Calculated properties

Q: What does CAM-B3LYP give for C3H3BrN2O3 [P21/m] (at 4 GPa)?
A: The calculated band gap is 6.89 eV.

Task: estimate the DFT-HSE06 result for KNdGeS4 [No. 4] (remark: 4f levels left out).
Answer: calculated band gap 3.33 eV

Q: What does DFT-r2SCAN give for HfTi2Fe9 [No. 166]?
A: The calculated band gap is 0.00 eV.

Task: estimate the DFT-HSE06 result for ordered Hf0.5Zr0.5O2 [No. 2].
Answer: calculated band gap 5.38 eV

Task: estimate the SOGGA result for Ti2TaSb(110) surface [No. 123] (9.7 Å thick film).
Answer: calculated band gap 0.00 eV

Task: estimate the DFT-HSE06 result for Ba3Al2Ge4 [No. 12].
Answer: calculated band gap 0.00 eV

Task: estimate the HSE12s result for Mg7Zn [P-6m2] (+0.5% uniaxial strain along [1-100]).
Answer: calculated band gap 0.00 eV

Task: estimate the DFT-PBEsol result for Ni2CuSn [No. 139] (-1% equibiaxial strain in (001)).
Answer: calculated band gap 0.00 eV

Q: What does vdW-DF2 give for a two-dimensional (2D) nanosheet of ordered Sn0.5Ge0.5Te (bilayer, parallel stacking, Sn above subsurface Te)?
A: The calculated band gap is 0.00 eV.

Experiment gives Cu2ZnSnSe4 (I-4) a band gap of 0.95 eV (tetragonal (kesterite or stannite), 300 K, spectroscopic ellipsometry).
Task: estimate the DFT-HSE06 result for kesterite Cu2ZnSnSe4 [I-4].
Answer: calculated band gap 0.78 eV

Task: estimate the DFT-HSE06 result for KAgAl2Cl8 [R-3].
Answer: calculated band gap 5.34 eV

Task: estimate the HISS result for Sr2Pd3CdBi4 [No. 115].
Answer: calculated band gap 0.00 eV

Q: What does DD-r²SCANH give for RbPbSbCl6 [No. 149]?
A: The calculated band gap is 5.15 eV.

Task: estimate the DFT-HSE06 result for KHo2CuSe4 [No. 63] (remark: 4f levels left out).
Answer: calculated band gap 1.67 eV

Task: estimate the DFT-r2SCAN result for Sc4PtAg3 [No. 123].
Answer: calculated band gap 0.00 eV

Q: What does DFT-HSE06 give for VAlAsO [No. 129]?
A: The calculated band gap is 0.00 eV.

Task: estimate the r²SCANh result for ZnV2O2F8 [No. 12] (under 1 GPa).
Answer: calculated band gap 4.55 eV

Q: What does DFT (LDA) give for Zn5Cu4 [No. 139] (under 8 GPa)?
A: The calculated band gap is 0.00 eV.

Q: What does DFT-HSE06 give for Rb3ZnB5O10 [No. 14]?
A: The calculated band gap is 6.04 eV.

In the lab, BN (F-43m) shows a band gap of 6.4 eV (zincblende, 300 K).
Task: estimate the HSEsol result for boron nitride [No. 216].
Answer: calculated band gap 5.72 eV

Task: estimate the DFT-HSE06 result for Ra3MgTaNbO9 [No. 156].
Answer: calculated band gap 4.56 eV

Task: estimate the DFT-HSE06 result for BaCu6Si2 [No. 123].
Answer: calculated band gap 0.00 eV

Task: estimate the DFT-HSE06 result for C18H16B2F8N4 [No. 2].
Answer: calculated band gap 2.83 eV

Q: What does DFT-HSE06 give for Cs2Gd6N2Te7 [No. 12]?
A: The calculated band gap is 1.40 eV.

Experimentally, SrMnO3 (4H hexagonal perovskite, P63/mmc) has a band gap of 2.5 eV (film, UV-Vis transmission).
Q: What does DFT-HSE06 give for SrMnO3 [R-3c] (spins ferromagnetic) (remark: doubtful)?
A: The calculated band gap is 0.67 eV.

Q: What does r²SCAN+rVV10 give for Tl3SBr [C2/m]?
A: The calculated band gap is 0.74 eV.

Task: estimate the DFT-r2SCAN result for Ti3Si [No. 86].
Answer: calculated band gap 0.00 eV

Task: estimate the DFT-HSE06 result for YCu2Ga2 [No. 139] (in the unit cell of YZn2Ga2).
Answer: calculated band gap 0.00 eV

Task: estimate the DFT-HSE06 result for MgHfBi [No. 129].
Answer: calculated band gap 0.00 eV

Q: What does DFT-HSE06 give for AlBP2 [No. 156] (under 5 GPa)?
A: The calculated band gap is 1.10 eV.

As measured, La3GaOS5 (Pnma) has a band gap of 2.3 eV (diffuse reflectance).
Task: estimate the DFT-r2SCAN result for La3GaOS5 [Pnma].
Answer: calculated band gap 1.50 eV

Q: What does GW (G0W0@r²SCAN) give for ZnBeTe2 [No. 31]?
A: The calculated band gap is 2.97 eV.